Computed values

We ran r2SCAN+U+rVV10 on hexagonal SrNiO3 (#194) and found that its calculated direct band gap is 1.93 eV.
When CaYbInSe4 (#62) is calculated with r2SCAN+rVV10, the calculated direct band gap is 0.14 eV and the calculated Eg^SOC is 0.07 eV.
When Ba2SnTe3 (#12) is calculated with HSE06, the calculated direct band gap is 2.31 eV.
We ran GW (G0W0 from r2SCAN) on Cs2NaErCl6 (Fm-3m) (remark: 4f levels left out) and found that its calculated direct band gap is 8.67 eV, its QP weight at the VBM is 0.81 and its quasiparticle renormalization factor Z at the CBM is 0.87.
We ran r2SCAN on CaAg2S2 (#164) and found that its calculated direct band gap is 1.28 eV.
We ran HSE06 on CHB (#129) and found that its calculated direct band gap is 2.31 eV.
We ran HSE06 on CuNbO3 (#12) and found that its calculated direct band gap is 2.25 eV and its calculated Eg^SOC is 2.20 eV. Experimentally, it has a smallest direct gap of 2.09 eV (powder, diffuse reflectance) and a band gap of 2.0 eV.
When MgMnF5 (#14) is calculated with HSE06, the calculated direct band gap is 4.22 eV.